Simulation summary

Formula, Symmetry, Case, Method, Remark, Result
trigonal ZrRu3Ga2, P-3m1, -, r²SCAN, -, free-carrier plasma frequency 4.26 eV; RMS Fermi velocity 4.09 ×10⁵ m/s; product of resistivity and mean free path 12.4 ×10⁻¹⁶ Ω m²; smallest intraband plasma frequency 3.72 eV; max. plasma freq. 4.50 eV; ρ0λ along the best axis 11.4 ×10⁻¹⁶ Ω m²
orthorhombic LiB6C, Amm2, at 300 K, r²SCAN, -, cutoff frequency for 50% of the phonon heat transport in 100 nm grains 208 cm⁻¹; cutoff frequency for 90% of the phonon heat transport in 100 nm grains 482 cm⁻¹
monoclinic Ca2ZnSbAs, P2_1/m, -, r2SCAN+rVV10, -, per-atom electron population of the occupied Zn(3d) states 10; band center ε_3d − E_VBM of occupied Zn states -7.63 eV; per-atom electron population of the occupied Sb(5s) states 1.8; band center ε_5s − E_VBM of occupied Sb states -9.41 eV; per-atom electron population of the occupied Sb(5p) states 4.8; band center ε_5p − E_VBM of occupied Sb states -2.32 eV
orthorhombic VCo2NiSi5, Imm2, -, SevenNet-0 (machine-learned potential), -, ΔEf -0.46 eV atom⁻¹
Y2O2(O2), C2/m, -, an estimate of Ce³⁺'s light (PBEsol ΔSCF and a learned potential's force constants), -, "estimated Stokes shift of the Ce³⁺ emission 0.37 eV; est. emission FWHM per band (Ce³⁺ doublet, 300 K) 284 meV"
monoclinic MgTiSiO5, Cc, holes, r2SCAN + SOC, "The holes are so heavy that they may hop rather than move in bands, which the calculation assumes", "S (300 K, doping 1e+18 cm⁻³) 772 μV/K; S (300 K, doping 1e+19 cm⁻³) 574 μV/K; S (300 K, doping 1e+20 cm⁻³) 376 μV/K; S (300 K, doping 1e+21 cm⁻³) 181 μV/K"
monoclinic CrAuSe4, P2/m, -, HSE03, -, volume per atom 22.8 Å3/atom
monoclinic CrAsSe4, C2/m, -, r2SCAN+rVV10, -, dν/dP of the highest-wavenumber mode 1.5 cm-1/GPa; −d ln ω_max/d ln V 0.12; B 23 GPa